Computed values

We ran r2SCAN+U on orthorhombic CeGd<sub>2</sub>TaO<sub>7</sub> (space group Cmcm, orthorhombic) and found that its separation of the two highest valence bands in the VBM spin channel is 2.52 eV.

When rhombohedral Sc<sub>3</sub>HfRu<sub>4</sub> (space group R-3m, rhombohedral) is calculated with DFT (r2SCAN), the V/N is 16.4 Å^3/atom.

We ran BEEF-vdW on tetragonal ordered In<sub>0.5</sub>Ga<sub>0.25</sub>Al<sub>0.25</sub>Sb (space group P-4m2, tetragonal) and found that its C44 is 27.60 GPa, its Poisson's ratio from the Hill-averaged bulk and shear moduli is 0.266, its Vickers hardness (empirical model) is 3.257 GPa, its polycrystalline longitudinal sound velocity is 3.686 km s⁻¹, its polycrystalline shear wave velocity is 2.081 km s⁻¹ and its Θ<sub>D</sub> (elastic) is 213.0 K.

We ran optB88-vdW on the (101) facet of tetragonal TaSn<sub>2</sub> (space group I4/mcm, tetragonal) (slab thickness = 10.8 Å) and found that its density of electronic states g(E) within roughly 0.2 eV on either side of the Fermi level is 0.589 states/eV per atom.

When La3CuN3 (space group P4/mmm) is calculated with DFT (PBEsol), the intrinsic resistivity at 300 K is 24.2 μΩ-cm.

When trigonal BiTeI (space group P3m1, trigonal) is calculated with BEEF-vdW, the calculated energy gap is 1.34 eV. Experiment gives it a band gap of 0.36 eV (trigonal polar layered, optical spectroscopy).

We ran r2SCAN+rVV10 on monoclinic CrSb<sub>2</sub>S<sub>6</sub> (space group C2/m, monoclinic) (temp. 300 K) and found that its median heat-carrier speed in the most thermally conductive direction is 2.2 km s⁻¹ and its median phonon lifetime (heat-carrying modes, κ<sub>max</sub> direction) is 11 ps.

We ran DFT (r2SCAN) on monoclinic CaRuO<sub>5</sub> (space group P2<sub>1</sub>/c, monoclinic) and found that its V/N is 13.9 Å^3/atom.

We ran DFT (r2SCAN) on Zr3Ga3Al (space group C2/m) and found that its stiffness matrix element C<sub>11</sub> is 243 GPa, its stiffness matrix element C<sub>12</sub> is 76.3 GPa, its stiffness matrix element C<sub>13</sub> is 50.7 GPa, its stiffness matrix element C<sub>22</sub> is 187 GPa, its stiffness matrix element C<sub>23</sub> is 96.1 GPa and its stiffness matrix element C<sub>33</sub> is 208 GPa.

When orthorhombic MgGa<sub>2</sub> (space group Cmmm, orthorhombic) is calculated with DFT (r2SCAN), the ρλ product along the least favorable axis is 8.84 ×10⁻¹⁶ Ω m².

We ran DFT (r2SCAN) on cubic RuPtP (space group F-43m, cubic) ((110) biaxial strain, ε<sub>∥</sub> = +1%, ε<sub>⊥</sub> = 0) and found that its density of electronic states g(E) within roughly 0.2 eV on either side of the Fermi level is 0.341 states/eV per atom, its mean Fermi speed is 8.568 10⁵ m/s, its energy difference ΔE with respect to the unstrained lattice is 4.758 meV atom⁻¹ and its average in-plane stress (σ<sub>xx</sub> + σ<sub>yy</sub>)/2 (tensile > 0) is 5.310 GPa.

When melt-quenched amorphous Sn<sub>0.8</sub>Zn<sub>0.2</sub>O<sub>1.8</sub> is calculated with r2SCAN with HSE06's shift (remark: a learned potential made the glass), the n(633 nm) is 2.086.